Computed values

TiO2 (space group C2/m) / HSE06+BSE / binding energy of the lowest direct exciton 0.518 eV / energy of the lowest bright exciton 3.720 eV / refractive index at 589 nm with excitons 2.496; vs experiment: TiO2 (anatase, I41/amd): refractive index = 2.5612 (at 589.3 nm); TiO2 (rutile, P42/mnm): exciton binding energy = 4 meV (1.6 K, approximate, 1s exciton peak below main edge, wavelength-modulated optical absorption)
CaAl2Si2-type BaCd2As2, lithium-on-cadmium substitution (LiCd), under the most favorable growth conditions for the defect / r²SCAN+rVV10 with HSE06 band edges / formation energy with Fermi level at valence band top (charge 0) 0.35 eV / formation energy with Fermi level at valence band top (charge -1) 0.36 eV
C13H9BF2N2S (space group Cc) / HSE / calculated band gap 2.31 eV
Ge1 O3 Sr1 (space group C2/c) / r²SCAN / electron Frohlich coupling 2.50 / electron polaron binding 130 meV / electron polaron mass 0.70 m_e / hole Frohlich coupling 6.89 / mean longitudinal polar phonon 50 meV
Ga2 Ir3 Zn1 (space group P4/mmm) / r²SCAN / energy of formation -0.43 eV/atom
Al10 Mg1 O16 (space group R3m) / r²SCAN / energy of formation -3.28 eV/atom
NaNbSe2 (space group P63/mmc), at 300 K / r²SCAN / cubic forces at classical thermal displacements percent of harmonic 16 / four phonon percent of heat carrying phonons scattering 8 / tunnelling percent of conductivity 1
Rh3 Ta2 Ti1 (space group Cmmm) / r²SCAN / mean Bader charge (Ti) 1.42 e / mean Bader charge (Ta) 1.11 e / mean Bader charge (Rh) -1.21 e
N5 Si3 Y1 (space group P212121), nitrogen self-interstitial (N_i) / r²SCAN with HSE06 band edges / transition level above valence band (+1/0) 2.23 eV / transition level below conduction band (+1/0) 2.92 eV / transition level above valence band (0/-1) 2.42 eV / transition level below conduction band (0/-1) 2.73 eV / transition level above valence band (-1/-3) 2.98 eV / transition level below conduction band (-1/-3) 2.16 eV
Ge2 La1 Ru2 (space group I4/mmm) / r²SCAN / mean linear thermal expansion (100 K) 5.8 ppm/K / mean linear thermal expansion (200 K) 7.7 ppm/K / mean linear thermal expansion (300 K) 8.3 ppm/K / mean linear thermal expansion (400 K) 8.5 ppm/K / mean linear thermal expansion (500 K) 8.6 ppm/K / mean linear thermal expansion (700 K) 8.7 ppm/K
Cr6 Mg1 P4 (space group P-6m2), neutral antisite chromium on the phosphorus sublattice (CrP) (9-fold site), 33-atom supercell / r²SCAN (remark: doubtful) / density of states within about 0.4 eV of the Fermi level 0.712 states/eV per atom / spin polarisation near the Fermi level 15.96 % / net spin moment of the cell 20.7 μB / largest spin moment on one atom 1.565 μB
SrCa4S5 (space group C2/m) / r²SCAN / mean phonon frequency (Sr) 132 cm-1 / mean phonon frequency (Ca) 182 cm-1 / mean phonon frequency (S) 212 cm-1
Cu1 Si2 Zr1 (space group I4/mmm) / r²SCAN / reflectance (450 nm) 54 % / reflectance (550 nm) 51 % / reflectance (633 nm) 54 % / reflectance (650 nm) 54 %
V2GaN MAX phase, (10-10) slab / r²SCAN / work function 3.93 eV
Co3Zn10 (space group Fmm2) / r²SCAN / resistivity times mean free path along worst axis 25.7 ×10⁻¹⁶ Ω m² / spin polarisation of current 88 %
Co1 Ni1 (space group R-3m) / TM / density of states within about 0.2 eV of the Fermi level 1.062 states/eV per atom / mean Fermi velocity 3.531 10⁵ m/s / spin polarisation near the Fermi level -71.85 % / largest spin moment on one atom 1.728 μB; vs experiment: Co1 Ni1 (alloy, Fm-3m): ordered moment = 1.8 μB (for Co, neutron diffuse scattering)
Zr2HfNbSe8 (space group C2/m), +2% biaxial strain in the (100) plane, other dimensions held / rVV10 / density of states within about 0.4 eV of the Fermi level 0.394 states/eV per atom / energy relative to the unstrained cell 6.159 meV/atom / mean in-plane stress, positive in tension 1.853 GPa
Ga1 Ni6 V1 (space group P4/mmm) / r²SCAN / resistivity times mean free path along worst axis 47.2 ×10⁻¹⁶ Ω m²
K2TlPbBr6 (space group P21/c) / r²SCAN+rVV10 / resistivity times mean free path along worst axis 65.8 ×10⁻¹⁶ Ω m²
MnSnI4 (space group C2/m) / r²SCAN+U+rVV10 / exfoliation energy 12.2 meV/Å²
Be2 Mg1 P2 (space group P-3m1) / ensemble Monte Carlo (on r²SCAN's valleys corrected by HSE06) (remark: with couplings borrowed from higher states) / mean velocity of electrons over their first 50 nm at 100 kV/cm 1.73 10⁷ cm/s / drift velocity of electrons at 100 kV/cm 1.81 10⁷ cm/s
Hf3Au3Zn3Al2Ga (space group P-1) / BEEF-vdW / density of states within about 0.4 eV of the Fermi level 0.468 states/eV per atom
In1 Lu1 Se2 (space group R3m), (0001) plane strained biaxially by -1% / HISS / lowest optical phonon at the zone centre (negative if imaginary) 38.75 cm⁻¹
Cd1 Na1 O2 Rb1 (space group C2/m) / AM05 / volume 18.8 Å³/atom
Eu2 Se1 Sn1 Te2 (space group Imm2) / GGA-PBEsol / net moment 2.33 μB/atom
Ca3 Ir1 O6 (space group P21/c) / r²SCAN / mean spins with what they induce (Ir) 2.87 μB
ordered Cd0.75Zn0.25Se (space group P-43m) / r²SCAN+rVV10 / volume 26.8 Å³/atom
Pd6CuZn2 (space group Fmmm) / r²SCAN / reflectance (450 nm) 53 % / reflectance (550 nm) 59 % / reflectance (633 nm) 63 % / reflectance (650 nm) 64 %
Li2Al4Te7 (space group C2) / r²SCAN / calculated least direct gap 2.43 eV
C1 Si1 (space group P3m1), titanium-on-silicon substitution (TiSi), Wyckoff position 1b at (1/3, 2/3, 0.6), growth conditions that minimize the defect formation energy / r²SCAN with HSE06 band edges / formation energy with Fermi level at valence band top (charge 0) 2.35 eV
Ag1 Ba2 I1 O6 (space group R-3) / vdW-DF3-opt2 (remark: doubtful: the result may have an error that comes from the set-up or the analysis) / calculated widest gap near the Fermi level 0.570 eV
Mg3CdTe4 (space group P-43m), Mg 2p core level, reference: magnesium, in space group 194 / r²SCAN / binding energy from the valence band top 49.62 eV / binding energy shift 0.12 eV / initial state part of the shift -0.92 eV / screening part of the shift 1.04 eV